First-principles data

According to hybrid DFT (HSE06), MgLaPd2Ga (I-4m2) has a formation energy per atom of -0.85 eV/atom.

At the DFT (r2SCAN) level, Zr3Ti2Zn3 (Immm) shows a formation energy per atom of -0.21 eV/atom.

At the DFT (r2SCAN) level, LaScRuGe2 (I-4m2) shows a formation energy per atom of -0.81 eV/atom.

According to DFT (PBEsol), WNi (Pmma) has a formation energy per atom of 0.01 eV/atom.

At the DFT (r2SCAN) level, Ti3Mn2Rh (P4/mmm) shows a formation energy per atom of -0.42 eV/atom.

According to PET-MAD-S 1.6 (machine-learned potential), GeNbSi2C3Sn (Cm) has a formation energy per atom of 0.33 eV/atom.

According to DFT (r2SCAN), La6Sb4O12Se3 (Fd-3m) has a formation energy per atom of -2.70 eV/atom.

At the DFT (r2SCAN) level, Ti5Si4 (Pnma) shows a formation energy per atom of -0.81 eV/atom. In the lab, Ti5Si4 (P41212) shows a formation enthalpy of -707 kJ/mol (direct reaction calorimetry).

According to r2SCAN+rVV10, PbEr2Se4 (Pnma) has a formation energy per atom of -1.75 eV/atom.

According to DFT (PBEsol), MgCdZn5O7 (R3m) has a formation energy per atom of -1.55 eV/atom.

At the DFT (r2SCAN) level, LaCeCu2O2Te2 (P4mm) shows a formation energy per atom of -2.04 eV/atom.

At the r2SCAN+U level, Li2CeMnO4 (I-4m2) shows a formation energy per atom of -2.63 eV/atom.